Calculated properties

We ran r2SCAN, harmonic, at constant volume on cryolite (AlNa3F6) and found that its r2SCAN harmonic phonon heat capacity at 298 K is 207 J/(mol K). As measured, it has a heat capacity of 217.4 J/(mol K) (298.15 K, evaluated compilation). We ran r2SCAN+rVV10, harmonic, at constant volume on Ca4SbAsO (space group I4mm) and found that its r2SCAN harmonic phonon heat capacity at 298 K is 161.0 J/(mol K).